DFT results

orthorhombic Pd5 Ta1 in Cmmm by r2SCAN → plasma frequency ωp 3.88 eV, vF,rms 4.23 ×10⁵ m/s, ρ0 × λ 16.2 ×10⁻¹⁶ Ω m², minimum plasma energy ħω_p 2.99 eV, ωp,max 4.27 eV, ρλ along the most favorable axis 13.6 ×10⁻¹⁶ Ω m²
tetragonal ordered Hf0.5Zr0.5Rh3 in P4/mmm by r2SCAN → modulus of rigidity 124 GPa, E 316 GPa, Poisson ratio (ν) 0.28, density 12.2 g/cm³, bulk modulus (K) 235 GPa, universal elastic anisotropy index 0.44
one-dimensional long-period superstructure PdCu3 in P4/mmm by r2SCAN → C11 213 GPa, C12 142 GPa, C13 151 GPa, C33 209 GPa, C44 92.8 GPa, C66 76.9 GPa
tetragonal Ir1 Zr2 in I4/mcm by PBEsol + SOC → electron-phonon interaction constant λel-ph 1.64, partial λ of the lowest three phonon branches relative to λ_tot 45 %, critical temperature for superconductivity 14 K, anisotropic Tc 15 K, McMillan superconducting critical temperature 13 K, Allen–Dynes Tc 15 K; vs measured: electron–phonon coupling constant 0.83 (tetragonal CuAl2 type, by McMillan's formula, specific heat and Tc), superconducting temperature 7.26 K (by heat capacity, on a polycrystal)
cubic Cs1 K1 Rb1 Sb1 in F-43m by HSE06 → smallest eigenvalue of the HSE06 hole effective mass tensor 0.98 m₀, mh* in the heaviest direction (HSE06) 0.98 m₀, HSE06 minimum direct VB1–VB2 splitting near the VBM 0.00 eV, assured m*_DOS,h (HSE06) 5.18 m₀
monoclinic ordered MgI1.5Br0.5 in C2/m by r²SCAN + SOC → r2SCAN gap with SOC 3.78 eV
monoclinic K2 La1 Pa1 Te4 in P2/m by HSE06 → computed Eg 0.00 eV
CsLiSrCl4 in P21/m by r²SCAN+rVV10 → average QTAIM charge of Cs 0.88 e, average QTAIM charge of Li 0.89 e, average QTAIM charge of Sr 1.64 e, average QTAIM charge of Cl -0.85 e